Computed values

cubic Bi4Ge3O12 (space group I-43d, No. 220) was studied in HSEsol, where its mean atomic volume equals 15.1 Å³/atom. As measured, it has a volume of 15.22 Å³/atom (diffraction). Within r²SCAN+D3(BJ), tetragonal Ag2RbCsSe2 (space group P4mm, No. 99) is found to have a mean atomic volume of 28.8 Å³/atom.